- ordered In0.75Al0.25As in Cm, no. 8, neutral In vacancy defect (site 2 of 6), 48-atom supercell, elemental reference states: N12 (remark: doubtful: it includes the strain energy of another functional's geometry) formation energy E_f 3.30 eV
- LiGaAl2O5 in Ima2, no. 46: DFT-r2SCAN static dielectric constant ε0 11.7
- Tb4N2Se3 in C2/m, no. 12: DFT-r2SCAN volume per atom 23.1 Å³ per atom; vs measured: volume 23.02 Å³/atom (diffraction)
- MgGeN2 in I-42d, no. 122, temperature: 300, grain: 20: Boltzmann equation in r²SCAN+rVV10 κl,avg (300 K, phonon BTE, r2SCAN) 68.72 W/(m K), lattice contribution to the thermal conductivity along the least conducting axis at 300 K, calculated by solving the BTE with the r²SCAN functional 66.84 W/(m K), κL,max/κL,min at 300 K (r2SCAN, BTE) 1.08, average relative linewidth ⟨Γ/ω⟩ at 300 K from the r2SCAN phonon Boltzmann equation 0.36 %, ratio of coherence conductivity κc to total lattice thermal conductivity κL at 300 K (BTE with the r2SCAN functional) 0.53 %, r²SCAN+rVV10 κl,avg at T = 300 K and grain size d = 20 nm 12.2 W/(m K)
- YClBr2 in C2/m, no. 12: HSE06+D3 calculated min. direct gap 5.311 eV
- InAlSnO4 in P21/m, no. 11: r²SCAN+rVV10 calculated band gap 1.40 eV
- Hf8CN in Fm-3m: SevenNet-l3i5 (machine-learned potential) G_Hill 34.82 GPa, Hill-averaged Young's modulus 94.77 GPa, elastic constant C11 178.1 GPa, elastic constant C12 81.14 GPa, elastic constant C44 27.85 GPa, isotropic Poisson ratio (VRH) 0.361
- Sr2Ni3RhGe4 in P-4m2, no. 115: DFT-r2SCAN bulk modulus (K) 96.0 GPa